PBEsol gives tetragonal Cd₂AsI [I4̄2d, no. 122] a net magnetization of 0.0 μB per atom.

r²SCAN with HSE06 band edges gives O-site C (C_O) in monoclinic antimonous sulfate [P2₁/c, no. 14] (Wyckoff position 4e at (0.16, 0.56, 0.4)) (remark: further charges may be stable) an ε(+2/0) − Ev of 2.52 eV, an Ec − ε(+2/0) of 3.06 eV, an ε(0/−2) − Ev of 2.92 eV and an Ec − ε(0/−2) of 2.66 eV.

HSE06 gives trigonal PbTiTaO₆ [P3̄1c, no. 163] a theoretical VBM–CBM gap of 0.0 eV.

r²SCAN+U predicts that monoclinic cerium(III) vanadium(III) oxide [P2₁/m, no. 11] has an atomic volume of 12 Å^3/atom. In experiments on CeVO3 (Pm-3m), the volume is 11.86 Å³/atom (diffraction).

GFN1-xTB (tight binding) gives Ga2Al2As3Sb [P3m1] (remark: without LO-TO splitting) a highest phonon wavenumber at q = 0 (without LO–TO splitting) of 340 cm^-1.

r2SCAN gives xenotime yttrium(III) phosphate(110) surface [I4₁/amd, no. 141] (outermost layer 2 O, subsurface YP) a surface relaxation Δz of the outer O atoms (relative to the slab center, outward positive) of 0.04 Å.

r2SCAN predicts that the (100) surface of Mg2SnO4 [P4122] (ending in half a plane of O over half a plane of Mg, half a plane of O and MgSn, from the bulk band edges) has a conduction band minimum below the vacuum level of 3.0 eV.

r²SCAN+rVV10 predicts that orthorhombic SrCaMgSbAs [Cmc2₁, no. 36] has a Vzz(Sr) of 1.97 ×10²¹ V/m², a η of the EFG at Sr of 0.56, an absolute value of the nuclear quadrupole coupling constant of strontium of 14.5 MHz, a highest NQR transition frequency for Sr of 2.35 MHz, a Vzz(Ca) of 1.58 ×10²¹ V/m² and a η of the EFG at Ca of 0.57.

vdW-DF2 predicts that Bi-site Pb (Pb_Bi) in monoclinic Sc₄BiAs₂ [P2₁/m, no. 11] (1 of 4 replaced) (remark: doubtful: it includes the strain energy of another functional's geometry) has an energy of substitution of 0.5 eV.

r²SCAN+U predicts that monoclinic SrPu(PO₄)₂ [C2/m, no. 12] has a site-resolved magnetic moment (Pu) of 3.55 μB.

r2SCAN predicts that NdGeH [Cmcm] has a shear modulus of 49 GPa and a Young's modulus (Y) of 122 GPa.

r²SCAN+rVV10 gives tetragonal CaY₂Sb₂ [P4/mbm, no. 127] a shear modulus of 41.7 GPa, a Young's modulus (Y) of 102 GPa, a ν of 0.22, a volumetric mass density of 5.37 g/cm^3, a modulus of hydrostatic compression of 61.2 GPa and a universal elastic anisotropy index of 0.03.

r²SCAN+rVV10 predicts that tetragonal Cd₄TeSeS₂ [I4̄2m, no. 121] has an in-plane (ab) electron effective mass of 0.13 m_e and an electron effective mass along c of 0.12 m_e.

r²SCAN shifted to the HSE06 gap predicts that Na3Mg2SbS6 [C2/m] has a theoretical onset–gap separation (E_onset − E_gap) of 0.24 eV, an E_onset (direct absorption, α = 10/μm) of 2.51 eV, a 589 nm absorption coefficient due to k-conserving transitions of 0.00 per μm and an ideal solar cell efficiency for a 0.5 μm thick absorber with direct absorption only of 15.3 %.

r2SCAN predicts that the (110) surface of ZrTi4Co [P4/mmm] (4.2 Å film) has a surface energy σ of 1.7 J m-2.

r2SCAN gives hexagonal PdCu₂Zn₆ [P6̄2m, no. 189] an unscreened free-electron (Drude) plasma energy of 7.42 eV, a smallest eigenvalue of the unscreened plasma frequency tensor of 6.42 eV, a lowest plasmon energy of 12.44 eV, a Q_LSP (−ε′/ε″) at 633 nm of 1.1, a solar absorptance of an opaque sample of 24 % and a daylight transmittance of a 10 nm film of 29 %.

r2SCAN gives orthorhombic Ni₂MnGe [Cmcm, no. 63] a volume magnetization μ0M of 1.00 T and a spin polarization at the Fermi level of 30 %.

HSE06 gives C in place of Si at the interface of NiSi2(001) on Si(001) (1.69×10¹⁴ per cm²) (remark: another sort of site lies lower; an idealized interface; the same calculation in r2SCAN failed its lab check) a ΔE vs. main interface site (Si site, Si interior) of 0.02 eV, an energy for Si-site substitution in the third atomic layer of Si with respect to the main interfacial site of 0.00 eV and an energy for Si-site substitution in the NiSi₂ interior with respect to the main interfacial site of 2.54 eV.

an independent-particle absorption spectrum (r²SCAN+U, shifted to HSE06's gap) predicts that orthorhombic FeAlTiO₅ [Cmc2₁, no. 36] (gap: HSE06, wavelength: 589, thickness: 500) has a theoretical optical absorption edge minus bandgap of 0.21 eV, a refractive index n (λ = 589 nm) of 2.13 and an optical anisotropy Δn (589 nm) of 0.104.

r2SCAN gives tetragonal CaLa₂Rh₄Sb₃ [P4̄m2, no. 115] a net spin magnetisation including spin-orbit coupling of 0.47 μB per formula unit.

PBEsol gives rhombohedral Hf₂TiN₂ [R3m, no. 160] an enthalpy of formation of -1.4 eV per atom.

r²SCAN with spin–orbit coupling predicts that electrons in orthorhombic TlAlSiO₄ [Pnma, no. 62] has a highest power factor normalised by the relaxation time at 300 K of 3.1 ×10¹⁰ W/(m K² s), a highest power factor normalised by the relaxation time at 600 K of 8.5 ×10¹⁰ W/(m K² s) and a highest power factor normalised by the relaxation time at 900 K of 15 ×10¹⁰ W/(m K² s).

HSE06 with spin–orbit coupling gives holes in rhombohedral KPd₂O₃ [R3̄m, no. 166] a S at carrier concentration 1e+18 cm⁻³ and T = 900 K of 731 uV/K, a S at carrier concentration 1e+19 cm⁻³ and T = 900 K of 534 uV/K, a S at carrier concentration 1e+20 cm⁻³ and T = 900 K of 338 uV/K and a S at carrier concentration 1e+21 cm⁻³ and T = 900 K of 162 uV/K.

r²SCAN+rVV10 predicts that monoclinic Cs₃Rb₂Br₅ [C2/m, no. 12] has a formation energy relative to the convex hull of 31 meV per atom, an E_coh of 3.14 eV per atom and a volumetric mass density of 3.64 g/cm^3.

r²SCANh gives cubic Y₂ZnO₄ [Fd3̄m, no. 227] an enthalpy of formation of -3.1 eV per atom.

HSE06 predicts that L12 Mn₃Ge [Pm3̄m, no. 221] (+1% (001) biaxial strain) (remark: doubtful) has a lowest zone-centre optic mode frequency (negative when imaginary) of 146.4 cm^-1.

r2SCAN gives CoAl2 [Fm-3m] a volumetric mass density of 4.24 g/cm^3, an E_hull (compound itself excluded from the hull) of 251 meV per atom, an E_coh of 4.16 eV per atom and a density of states at the Fermi energy of 0.63 per eV per atom.

HSE06 gives Ge-site Mo (Mo_Ge) in A15 V₃Ge [Pm3̄n, no. 223] (1 of 8 replaced) an energy of substitution of 1.4 eV.

PBEsol gives orthorhombic Cu₃Pb [Pmmn, no. 59] a density of states within about 0.2 eV of the Fermi energy of 0.294 states/eV per atom.

r²SCAN+rVV10 predicts that I4/mcm TlInTe2(110) on P4/nmm Ba2OTe(001) has a work per unit area to separate the interface into two free surfaces of 0.28 J m-2, a smallest cross-interface atomic separation of 3.41 Å and a potential step due to the interface dipole of 0.36 eV.

r2SCAN predicts that trigonal CsTlSeO₃ [P3̄m1, no. 164] has a NN Se–O separation of 1.70 Å, a NN Tl–O separation of 2.79 Å and a NN Cs–O separation of 3.27 Å.

r²SCAN with spin–orbit coupling gives electrons in monoclinic C₁₆H₆O₈Pb₂ [C2/m, no. 12] a S at carrier concentration 1e+18 cm⁻³ and T = 600 K of -640 uV/K, a S at carrier concentration 1e+19 cm⁻³ and T = 600 K of -442 uV/K, a S at carrier concentration 1e+20 cm⁻³ and T = 600 K of -248 uV/K and a S at carrier concentration 1e+21 cm⁻³ and T = 600 K of -89 uV/K.